DFT results

formula & symmetry & case & functional & remark & result & lab value \\
\hline
trigonal Zr6Sn16TaMoO48 & P-31m, trigonal & - & r2SCAN & the magnetic order is undecided & highest magnetic moment on any atom 1.77 μ_B; magnetic polarization J 0.04 T; magnetic energy difference ΔE = E_other − E_FM (lowest-energy other order) 0.0 meV per magnetic atom & - \\
Sc6Pd7Ga16 & Fm-3m & - & r2SCAN & - & mean formation energy of a set of vacancies 0.40 eV & - \\
monoclinic MgCdGe2N4 & Pc, monoclinic & - & HSE06+D3 & - & E_f -0.4 eV per atom & - \\
monoclinic LiScI4 & P2/m, monoclinic & - & HSE06+D3 & - & maximum zone-centre vibrational frequency of the computational cell 285.0 1/cm & - \\
MgGa2V3O8 & C2/m & (100) surface, ending in MgVO4 over Ga, from the bulk band edges & HSE06 & - & E_vac − E_CBM 4.1 eV & - \\
monoclinic ScInAl2N4 & P2/m, monoclinic & (001)-plane biaxial strain: +1% & PBEsol on HSE06 bands + SOC & - & direction-averaged μ_e at room temperature 128.4 cm²/Vs; average electron mobility in the strained plane at room temperature 128.0 cm²/Vs; electron mobility μ_⊥ (perpendicular to the strained plane, T = 300 K) 129.3 cm²/Vs; directionally averaged hole mobility at room temperature 78.62 cm²/Vs; mean μ_p within the strained plane at room temperature 41.14 cm²/Vs; μ_h,⊥ (⊥ to strained plane, T = 300 K) 153.6 cm²/Vs & - \\
monoclinic Sc6Pt5Sn & P2/m, monoclinic & - & r2SCAN & - & D_calc 10.2 g cm⁻³ & - \\
monoclinic Ga2Te3 & Cc, monoclinic & temp. 600 K & r2SCAN+rVV10 & - & heat-carrier mean free path (median) 33 nm; median group velocity v_g of the heat carriers 1.7 km s⁻¹; median lifetime of heat-carrying phonons 18 ps & - \\
monoclinic C17H11IN6 & Cc, monoclinic & - & r2SCAN+rVV10 shifted to the HSE06 gap & - & theoretical optical absorption onset relative to E_g 0.01 eV; direct absorption onset at α = 10 μm⁻¹ 3.54 eV; α at 589 nm (direct transitions only) 0.00 per μm; ideal PCE at 0.5 μm absorber thickness (direct transitions only) 16.6 % & - \\
HoTe2O5Cl & P-1 & - & r2SCAN+rVV10 & - & bulk modulus 39 GPa & - \\
M′-SmTaO4 & - & - & r2SCAN & 4f levels left out & bandgap pressure coefficient α_P 6.4 meV/GPa; theoretical band gap volume deformation potential -1.03 eV; theoretical volume deformation potential of the minimum direct band gap -2.62 eV; inverse volume compressibility 159 GPa & - \\
tetragonal YAcO2S & P4mm, tetragonal & - & r2SCAN & - & V_zz at the Y nucleus 7.44 ×10²¹ V/m²; Y quadrupolar asymmetry parameter η_Q 0.00; V_zz at the Ac nucleus 21.4 ×10²¹ V/m²; Ac quadrupolar asymmetry parameter η_Q 0.00; V_zz at the O nucleus 0.76 ×10²¹ V/m²; O quadrupolar asymmetry parameter η_Q 0.12 & - \\
tetragonal AgGaSiSe4 & I-4, tetragonal & vanadium dopant on a Ga site, optimal growth conditions for forming the defect & r2SCAN+rVV10 with HSE06 band edges & - & ΔE_f(q = +2) with the Fermi energy at the VBM 0.40 eV; ΔE_f(q = +1) with the Fermi energy at the VBM 0.21 eV; ΔE_f(q = 0) with the Fermi energy at the VBM 0.71 eV; ΔE_f(q = -1) with the Fermi energy at the VBM 2.48 eV; ΔE_f(q = -2) with the Fermi energy at the VBM 5.39 eV; ΔE_f(q = -3) with the Fermi energy at the VBM 7.91 eV & - \\
α-Al2O3 & - & complex of an interstitial H atom and an Al vacancy defect & HSE06 & v_Al can rearrange into a lower defect & binding energy of the complex for Vac_Al′ + H_i^• -> (Vac_Al–H_i)^× (energy cost of separating the pair) 2.30 eV; binding energy of the complex for Vac_Al′′ + H_i^• -> (Vac_Al–H_i)′ (energy cost of separating the pair) 2.59 eV; binding energy of the complex for Vac_Al′′′ + H_i^• -> (Vac_Al–H_i)′′ (energy cost of separating the pair) 2.72 eV & - \\
Bi2O3 & P63mc & - & r2SCAN + SOC & - & undoped electrical conductivity over relaxation time along the a axis at 900 K 0.00012 ×10¹⁸ per Ω m s; relaxation-time-normalized electrical conductivity of the undoped crystal parallel to the c axis at 900 K 0.00012 ×10¹⁸ per Ω m s & - \\
LaAuAl6 & P4/mmm & - & r2SCAN & - & N(E_F) including spin-orbit coupling 0.24 per eV per atom & - \\
hexagonal MgGa2 & P63/mmc, hexagonal & (10-12) slab, terminated by half a plane of Mg, with Ga beneath & r2SCAN & - & workfunction 3.8 eV & - \\
orthorhombic CaScO(BO3) & Pnma, orthorhombic & - & r2SCAN, at 300 K with vibrations & - & r2SCAN volume at room temperature including vibrational effects 11.69 A^3/atom & volume 11.65 Å³/atom (296 K, diffraction) \\
triclinic C9H14N2O2S & P-1, triclinic & - & HSE06 & - & theoretical band-gap energy 3.6 eV & - \\
trigonal SrGeTeO6 & P312, trigonal & Cr dopant on a Te site, optimal growth conditions for forming the defect & r2SCAN with HSE06 band edges & further charges may be stable & ΔE_f(q = -4) with the Fermi energy at the VBM 19.82 eV & - \\
rhombohedral Ti2ZnN & R-3m, rhombohedral & N 1s XPS peak, reference: TiN, in space group 225 & r2SCAN & - & binding energy with respect to E_F 397.36 eV; BE shift 0.19 eV; initial-state term of the binding energy shift ΔE_B 0.06 eV; screening contribution to ΔE_B 0.14 eV & - \\
tetragonal LaAg2O4 & I41/a, tetragonal & - & r2SCAN & - & in-plane electron effective mass m*_ab 3.4 m₀; electron m* (∥ c) 2.4 m₀ & - \\
tetragonal ordered TiIn0.5Al0.5 & P4/mmm, tetragonal & - & MACE-MPA-0 (machine-learned potential) & - & stiffness matrix element C44 98.74 GPa; VRH Poisson's ratio 0.252; polycrystalline P-wave velocity 5.926 km s⁻¹; transverse elastic wave velocity in the polycrystal 3.412 km s⁻¹; Debye temperature Θ_D from the average sound velocity 434.2 K & - \\
triclinic Cd8S4SeTe3 & P1, triclinic & - & B3LYP & - & theoretical max. energy gap near E_F 1.302 eV; theoretical electronic gap between occupied and empty levels 1.302 eV & - \\